HSE predicts that CsAg₂AlF₆ [R-3] has a calculated min. direct gap of 4.63 eV, a calculated Eg^SOC of 4.52 eV and a calculated direct band gap with SOC of 4.52 eV. HSE gives orthorhombic potassium rhodanide a calculated min. direct gap of 5.35 eV and a calculated Eg^SOC of 5.25 eV. HSE gives SrSc2O4 [Cmcm] a calculated min. direct gap of 4.57 eV and a calculated Eg^SOC of 4.47 eV. HSE predicts that Bi3ScTi3O12 [Pc] has a calculated min. direct gap of 3.88 eV, a calculated Eg^SOC of 3.51 eV and a calculated direct band gap with SOC of 3.59 eV. HSE predicts that Mg₂AuF₆ [P4₂/mnm] has a calculated min. direct gap of 2.61 eV. r²SCAN predicts that Zr₂NiRuSb₂ [I-42d] has a calculated min. direct gap of 0.90 eV and a calculated Eg^SOC of 0.63 eV. r2SCAN+rVV10 predicts that K₂MgTe₂ [Ibam] has a calculated min. direct gap of 3.14 eV. HSE predicts that BaIrO₅ [P-1] has a calculated min. direct gap of 1.53 eV. r2SCAN+rVV10 gives PmOI [P4/nmm] (remark: 4f levels left out) a calculated min. direct gap of 4.13 eV, a calculated Eg^SOC of 3.63 eV and a calculated direct band gap with SOC of 3.80 eV. HSE predicts that Pu₃BrCl₇ [P3m1] has a calculated min. direct gap of 0.19 eV. HSE predicts that BaPt2P3 [P21/c] has a calculated min. direct gap of 0.87 eV, a calculated Eg^SOC of 0.46 eV and a calculated direct band gap with SOC of 0.88 eV. As measured, InS (Pnnm) has a smallest direct gap of 2.58 eV (orthorhombic, single crystal, 10 K, optical absorption). HSE gives indium monosulfide [Pnnm] a calculated min. direct gap of 2.54 eV. HSE predicts that Cd2OTe [I-42d] has a calculated min. direct gap of 0.61 eV and a calculated Eg^SOC of 0.39 eV. HSE gives Tl₂MgU₂Se₆ [C2/m] a calculated min. direct gap of 2.03 eV. HSE predicts that Na₃HoI₆ [C2] (remark: 4f levels left out) has a calculated min. direct gap of 4.41 eV, a calculated Eg^SOC of 3.99 eV and a calculated direct band gap with SOC of 4.23 eV. HSE gives C₁₆H₁₆N₂O₅Zn [P-1] a calculated min. direct gap of 4.72 eV and a calculated Eg^SOC of 4.70 eV. HSE predicts that C₈H₇ClN₂ [C2/c] has a calculated min. direct gap of 4.30 eV and a calculated Eg^SOC of 4.30 eV. HSE gives KLi₂BO₃ [Pnma] a calculated min. direct gap of 5.97 eV and a calculated Eg^SOC of 5.97 eV. HSE gives Bi2SiO5 [Cmc21] a calculated min. direct gap of 4.04 eV and a calculated Eg^SOC of 3.68 eV. In experiments on SrHPO4 (phase not stated), the density is 3.544 g/cm³ (288 K). HSE predicts that α-SrHPO4 [P-1] has a calculated min. direct gap of 7.17 eV, a crystal density of 3.49 g/cm³ and an energy above the convex hull of competing phases of 12 meV per atom. HSE predicts that K₃InV₂Cl₉ [P-3m1] has a calculated min. direct gap of 0.32 eV. HSE gives Tl₆TeO₆ [R-3] a calculated min. direct gap of 2.56 eV, a calculated Eg^SOC of 2.43 eV and a calculated direct band gap with SOC of 2.46 eV. r2SCAN+rVV10 predicts that Fr₂LiGdAt₆ [Fm-3m] has a calculated min. direct gap of 2.12 eV and a calculated Eg^SOC of 1.50 eV. GW (G₀W₀@r2SCAN) gives NiPdPt₂O₆ [Cmmm] a calculated min. direct gap of 1.71 eV, a calculated Eg^SOC of 1.60 eV, a QP weight at the VBM of 0.72 and a quasiparticle weight at the conduction band minimum of 0.68.